At the r2SCAN+rVV10 level, a film of Be(0001) on MgB-terminated MgB2(10−14) shows a work of separation of 2.40 J m-2, a work of adhesion (capped at twice the metal surface energy) of 2.40 J m-2, a contact angle θ of 78 deg and an equilibrium interfacial distance d0 of 1.55 Å.
At the r2SCAN+rVV10 level, Ba3SrC6 [P21] shows a magnetic moment of 0.00 μ_B/atom.
Measurements on Ba2YInTe5 (Cmc21) find a band gap of 1.36 eV (powder, diffuse reflectance). According to HSE, Ba2YInTe5 [Cmc2_1] has a calculated min. direct gap of 1.40 eV.
At the r²SCAN level, Sc2ZrRu [Imm2] (remark: metallic, and in good metals electrons carry most of the heat) shows a ratio of bulk to shear moduli (K/G) of 1.69, a longitudinal speed of sound of 5.36 km s⁻¹, a shear sound velocity of 3.08 km s⁻¹, an average sound speed v_avg of 3.42 km s⁻¹, a Debye temperature θD of 373 K and an amorphous limit of the lattice thermal conductivity of 0.86 W m⁻¹ K⁻¹.
According to OFR2, LaPtGaO6 [P312] has a cell volume per atom of 13.2 Å3/atom.
According to r²SCAN, Cu2AlGaO4 [P2/m] ((1+1) SL) (remark: doubtful) has a hole effective mass (harmonic mean over directions) of 1.144 m_e.
According to r2SCAN+rVV10 with HSE06 band edges, a Sn_Bi center in BiCuO2 [P2_1/m] (defect formation energy minimized over growth conditions) has a charge-state +1 formation energy (EF at the VB maximum) of 0.74 eV, a charge-state 0 formation energy (EF at the VB maximum) of 1.88 eV and a charge-state -1 formation energy (EF at the VB maximum) of 3.07 eV.
According to r²SCAN, LiC6 [P6/mmm] has a formation energy of -0.03 eV atom⁻¹.